Within DFT-r2SCAN, monoclinic TlGaSe₂ in C2/c is found to have an ε∞ (r2SCAN) of 7.46. When TlGaSe2 (C2/c) is measured, the electronic permittivity is 7.84 (in the basal plane, 300 K, Wemple-DiDomenico fit to the visible and near-infrared index).
Be₇O₆S in R3 was studied in DFT-r2SCAN, where its ε∞ (r2SCAN) equals 3.40.
Cs₂Ba₂Te₃ in I4/mmm was studied in DFT-r2SCAN, where its ε∞ (r2SCAN) equals 4.27.